Calculated properties

Formula & Symmetry & Case & experimental value & Method & Computed min. direct gap [eV] \\
\hline
NaSbF$_{6}$ (sodium hexafluoroantimonate) & No. 225 & at p = 3 GPa & - & rev-vdW-DF2 & 5.332 \\
CaMg2N2 & P-3m1 & -2.4% biaxial strain in the (0001) plane, other dimensions held & unstrained CaMg2N2 (trigonal P-3m1): band gap = 3.2 eV (powder, 300 K, diffuse reflectance) & GLLB-SC & 4.670 \\
ordered Ga$_{0.75}$Al$_{0.25}$P & No. 121 & - & - & HSE06@PBE & 2.292 \\
rock-salt silver bromide & No. 225 & - & AgBr (phase not stated): smallest direct gap = 4.44 eV (4.2 K, exciton peak plus binding energy, optical absorption) & hybrid DFT (HSE06) & 3.784 \\